First-principles data

Task: estimate the r2SCAN result for GeCl₂ in P4₁2₁2, No. 92.
Answer: density-of-states mass of the electrons 1.77 mₑ, electron mass in the lightest direction 0.55 mₑ, electron mass in the heaviest direction 2.05 mₑ, electrons' distance to the next band at their edge 0.00 eV, density-of-states mass of the holes 1.78 mₑ and hole mass in the lightest direction 0.42 mₑ

Q: What does HSE06 give for CuTaS2 in P63mc?
A: The calculated least direct gap is 1.54 eV.

Q: What does r²SCAN+U give for BaGdMoO₄ in Cmcm, No. 63?
A: The density is 7.27 g/cm³.

Q: What does PET-OMat-S (machine-learned potential) give for Zn₃P₂O₈ in C2/c, No. 15 (+0.8% uniaxial strain along [010])?
A: The energy relative to the unstrained cell is 0.176 meV/atom and the uniaxial stress, positive in tension is 0.531 GPa.

Task: estimate the r²SCAN+U, with Eu²⁺ and U = 5 eV result for Eu(OCN)2 in Fdd2.
Answer: position of the lowest empty 4f level by r2SCAN+U 13.2 eV and position of the highest filled 4f level by r2SCAN+U 2.4 eV

Q: What does PBEsol give for Ti₃NbH₈ in Pm3̄m, No. 221?
A: The formation energy is -0.55 eV/atom.

Task: estimate the r2SCAN result for tetragonal RbCrF3 perovskite in I4/mcm.
Answer: density 4.23 g/cm³ and cohesive energy 4.26 eV/atom

When MnSe (P63mc) is measured, the volume is 24.70 Å³/atom (diffraction).
Task: estimate the PBEsol+U result for MnSe in R-3m.
Answer: volume 20.4 Å³/atom

Task: estimate the r²SCAN+D4 result for Al₂Zr₃Te₈Cl₂ in P3̄m1, No. 164.
Answer: volume 31.9 Å³/atom

Measurements on LiN3 (C2/m) find a formation enthalpy of 10.8 kJ/mol (298 K).
Task: estimate the AM05 result for LiN₃ in R3̄m, No. 166.
Answer: formation energy -0.13 eV/atom

Q: What does MACE-MPA-0 (machine-learned potential) give for NaTl-type LiGa (-3% biaxial strain in the (001) plane)?
A: The energy relative to the unstrained cell is 2.438 meV/atom and the mean in-plane stress, positive in tension is -0.771 GPa.

Q: What does PBEsol+D3(BJ) give for Ga-site Hg (site 3 of 5) in Ga₅AlP₄As₂ in P3m1, No. 156 (1 in 15) (remark: doubtful: it includes the strain energy of another functional's geometry)?
A: The substitution energy is 1.30 eV.

Task: estimate the PBEsol with the coupling to phonons result for B32 LiZn.
Answer: Sommerfeld coefficient γ 2.04 mJ/(mol K²)

Task: estimate the vdW-DF-cx result for SnGeS₄ in P3̄m1, No. 164.
Answer: volume 21.0 Å³/atom

Task: estimate the r2SCAN result for Y₄Ag₄O₉ in R3m, No. 160.
Answer: Debye mean of the sound speeds 2.67 km/s, highest sound speed in any direction 6.37 km/s, lowest sound speed in any direction 1.62 km/s, acoustic impedance of a polycrystal 29.8 MRayl and least lattice thermal conductivity at 300 K by Cahill's model 0.81 W/(m K)

Task: estimate the r2SCAN result for Ca₂Pd₂Cd in Immm, No. 71.
Answer: density 5.95 g/cm³, energy above competing phases -22 meV/atom, cohesive energy 3.36 eV/atom and states at Fermi level 0.40 per eV per atom